DFT results

1. tetragonal IrCuIn₂ (P4/mmm): optB88-vdW formation energy per atom 0.06 eV/atom
2. cubic Ti₅Ru₃ (Im-3m): DFT (r2SCAN) V/N 14.9 A^3/atom
3. rock-salt NaBr, at 4 GPa: DFT-PBE hole effective mass (harmonic mean over directions) 0.857 m₀
4. tetragonal K₄Ru₂TaNbO₁₂ (P4/mmm): r2SCAN+rVV10 largest atomic magnetic moment 1.38 μ_B, saturation magnetization 0.00 T, magnitude of the spin polarisation P at the Fermi energy 11 %, magnetic energy difference ΔE = E_other − EFM (lowest-energy other order) -162 meV per magnetic atom
5. orthorhombic PuPdB₂ (Pnma): DFT-PBE largest atomic magnetic moment 4.68 μ_B, saturation magnetization 1.22 T, magnitude of the spin polarisation P at the Fermi energy 72 %, magnetic energy difference ΔE = E_other − EFM (lowest-energy other order) 54.5 meV per magnetic atom
6. MnPa2O6 (P42/mnm): r2SCAN+U net spin moment 0.00 μB/atom
7. rhombohedral Sc₂O₃ (R3m): hybrid DFT (HSE06) calculated energy gap 4.65 eV [expt.: Sc2O3 (Ia-3): band gap = 6.0 eV (approximate)]
8. triclinic SrGa₂SiS₆ (P1): r2SCAN+rVV10 D_calc 3.36 g/cm3, formation energy with respect to competing phases 28 meV/atom, atomization energy per atom 4.30 eV/atom
9. monoclinic CsNi(SeH)Se (P2₁/m): hybrid DFT (HSE06) calculated energy gap 2.04 eV
10. rhombohedral MgIn₂Se₄ (R-3m): evGW0 calculated energy gap 1.87 eV
11. orthorhombic V₂AlB₂ (Cmmm): DFT (r2SCAN) D_calc 4.88 g/cm3, atomization energy per atom 5.72 eV/atom, density of states at the Fermi level 0.30 per eV per atom
12. NaCa2SbH2 (Cmcm): DFT (r2SCAN) net spin moment 0.00 μB/atom
13. tetragonal Tl₂HgSiTe₄ (I-42m): r2SCAN+rVV10 shear modulus 12.8 GPa, modulus of elasticity 33.3 GPa
14. B1 NbC, at 5 GPa: DFT-PBE V/N 11.2 A^3/atom [expt.: NbC (Fm-3m) at ambient pressure: volume = 11.16 Å³/atom (diffraction)]
15. RuPSe (P21/c): r2SCAN+rVV10 D_calc 7.17 g/cm3, formation energy with respect to competing phases 154 meV/atom, atomization energy per atom 4.87 eV/atom [expt.: density = 7.14 g/cm³ (arsenopyrite type, 298 K, X-ray density)]
16. B1 NaCl: PBE+SOC calculated energy gap 5.15 eV [expt.: band gap = 8.5 eV (rock-salt, approximate)]
17. tetragonal TaTiWC₃ (I4mm): PET-OMAD-S (machine-learned potential) lowest zone-center optical phonon frequency (negative if imaginary) 103.7 cm^-1
18. Na5LiS6 (Amm2): DFT (LDA) (remark: doubtful: it includes the strain energy of another functional's geometry) formation energy per atom -0.92 eV/atom
19. rhombohedral NaDyS₂ (R-3m): hybrid DFT (HSE06) (remark: 4f levels left out) calculated energy gap 3.07 eV
20. rhombohedral Mg₂AsCl (R3m), (11-20) surface plane, 4.4 Å film: LAK surface ionisation energy 5.58 eV
21. cubic BaSrTiSnO₆ (F-43m): r2SCAN+rVV10 V/N 12.9 A^3/atom
22. Zr3SiO8 (I-42m): r2SCAN, of the electrons alone, at long wavelengths RI 2.149, birefringence magnitude 0.069
23. B2 YZn, +2% biaxial strain in the (001) plane: DFT-PBEsol (remark: doubtful) perpendicular strain ε⊥ along the (001) normal -2.023 %
24. TiAgIrAl (F-43m), on the lattice of TiRuIrAl: DFT (LDA) calculated energy gap 0.00 eV